Calculated properties

crystal, space group, system, functional, remark, result, measured
K2Ca3Ge8, C2/m, -, r2SCAN, -, formation energy -0.40 eV per atom, -
NiTa4Si, "I422, #97", -, LDA, -, formation energy -0.47 eV per atom, -
w-BN, "P63mc, #186", applied [1-100]–[0001] shear of +4.5%, HSE03, -, calculated band gap 6.17 eV, "unstrained BN (hexagonal, P63/mmc): band gap = 6.4 eV (approximate)"
(010) TcLi3O5 surface, "Pc, #7", -, r²SCAN+rVV10, -, surface semilocal ionisation energy 6.18 eV; surface semilocal electron affinity 4.30 eV, -
CsBrF, "I4/mmm, #139", -, DD-r²SCANH with spin-orbit coupling, -, excess of the least direct gap over the band gap by DD-r2SCANH 0.00 eV, -
wurtzite CdS, P63mc, -, LDA, -, volume 23.7 Å³ per atom, volume = 25.12 Å³/atom (diffraction)
ordered Mg0.5Zn0.5O, "R-3m, #166", "neutral vacancy on the Zn sublattice (VZn), 32-atom supercell, referenced to the pure elements", PBEsol, -, formation energy 4.82 eV, -
Ir4BaKSb4, "Cmmm, #65", -, r²SCAN+rVV10, -, formation energy -0.44 eV per atom, -
FeGdB2, "Pnma, #62", -, r2SCAN, -, volume 11.8 Å³ per atom, -
SnZrPb2O6, "Amm2, #38", -2% (100) biaxial strain, PBEsol, -, "energy relative to the unstrained cell 10.70 meV/atom; mean in-plane stress, positive in tension -6.050 GPa", -
rock-salt NbC, "Fm-3m, #225", "uniaxial ε_[110] = +2.4%, ε_⊥ = 0", r2SCAN, without LO-TO splitting, highest zone-center phonon 512 cm⁻¹, "unstrained NbC (Fm-3m): zone-centre TO phonon = 17 THz (zone-centre optical mode, TO and LO not distinguished)"
SbAsI4Br2, "P1, #1", -, r²SCAN+rVV10, -, energy above competing phases 16 meV/atom, -